First-principles data

β-Sr2SiO4 [P21/c]
functional: r²SCAN
elastic shear modulus: 49.8 GPa
Young's modulus: 126 GPa
Poisson's ratio ν: 0.27
crystallographic density Dx: 4.54 g/cm^3
bulk modulus of elasticity: 91.0 GPa
elastic anisotropy index Aᵁ: 0.28
measured: Sr2SiO4 (orthorhombic, Pnma): density = 4.5 g/cm³ (298 K)

Ba2HfTaO6 [P4/mmm]
functional: r²SCAN
elastic shear modulus: 100 GPa
Young's modulus: 254 GPa

TaAu3 [P4/mmm]
functional: r²SCAN
elastic shear modulus: 42 GPa
Young's modulus: 116 GPa

Zr2ON2 [C2/m]
functional: r²SCAN
elastic shear modulus: 93 GPa
Young's modulus: 245 GPa

La2Mg [I4/mmm]
functional: r²SCAN
elastic shear modulus: 19.6 GPa
Young's modulus: 48.2 GPa
Poisson's ratio ν: 0.23
crystallographic density Dx: 4.93 g/cm^3
bulk modulus of elasticity: 29.6 GPa
elastic anisotropy index Aᵁ: 2.1

La2RhPt3Ga4 [P-4m2]
functional: r²SCAN
elastic shear modulus: 33.5 GPa
Young's modulus: 92.4 GPa
Poisson's ratio ν: 0.38
crystallographic density Dx: 10.7 g/cm^3
bulk modulus of elasticity: 130 GPa
elastic anisotropy index Aᵁ: 0.27

CaMgF4 [C2/c]
functional: r²SCAN
elastic shear modulus: 43.2 GPa
Young's modulus: 111 GPa
Poisson's ratio ν: 0.28
crystallographic density Dx: 3.18 g/cm^3
bulk modulus of elasticity: 84.3 GPa
elastic anisotropy index Aᵁ: 0.16

Na2Pb3Br8 [C2/m]
functional: r2SCAN+rVV10
elastic shear modulus: 5.9 GPa
Young's modulus: 15.9 GPa
Poisson's ratio ν: 0.36
crystallographic density Dx: 4.97 g/cm^3
bulk modulus of elasticity: 18.6 GPa
elastic anisotropy index Aᵁ: 0.71

ZrTiO4 [P21/c]
functional: r²SCAN
elastic shear modulus: 108 GPa
Young's modulus: 278 GPa
Poisson's ratio ν: 0.29
crystallographic density Dx: 4.85 g/cm^3
bulk modulus of elasticity: 213 GPa
elastic anisotropy index Aᵁ: 1.6
measured: ZrTiO4 (alloy, Pbcn): Young's modulus = 161 GPa (impulse excitation on ceramics of several porosities); ZrTiO4 (columbite-type (alpha-PbO2), disordered cations, Pbcn): bulk modulus = 144 GPa (ceramic, 300 K, high-pressure x-ray diffraction); ZrTiO4 (orthorhombic, Pbcn): density = 5.15 g/cm³ (theoretical density from unit cell)

TiMn [Pm-3m]
functional: r²SCAN
elastic shear modulus: 54.9 GPa
Young's modulus: 136 GPa
Poisson's ratio ν: 0.23
crystallographic density Dx: 6.14 g/cm^3
bulk modulus of elasticity: 85.0 GPa
elastic anisotropy index Aᵁ: 0.13

BaOs2Ir2B4 [P-4]
functional: r²SCAN
elastic shear modulus: 121 GPa
Young's modulus: 310 GPa

ordered Y2Sn0.5Ge0.5Te [I-4m2]
functional: r2SCAN+rVV10
elastic shear modulus: 40.0 GPa
Young's modulus: 99.0 GPa
Poisson's ratio ν: 0.24
crystallographic density Dx: 5.84 g/cm^3
bulk modulus of elasticity: 62.6 GPa
elastic anisotropy index Aᵁ: 1.1

Li8NbO6 [P-1]
functional: r²SCAN
elastic shear modulus: 67.0 GPa
Young's modulus: 166 GPa
Poisson's ratio ν: 0.24
crystallographic density Dx: 3.13 g/cm^3
bulk modulus of elasticity: 105 GPa
elastic anisotropy index Aᵁ: 0.47

Ir8O [R-3m]
functional: r²SCAN
elastic shear modulus: 144 GPa
Young's modulus: 370 GPa

BaSc3InN2 [P4/nmm]
functional: r²SCAN
elastic shear modulus: 35 GPa
Young's modulus: 87 GPa

BaMgBi2 [I4/mmm]
functional: r2SCAN+rVV10
elastic shear modulus: 25.9 GPa
Young's modulus: 62.4 GPa
Poisson's ratio ν: 0.20
crystallographic density Dx: 7.09 g/cm^3
bulk modulus of elasticity: 34.2 GPa
elastic anisotropy index Aᵁ: 0.26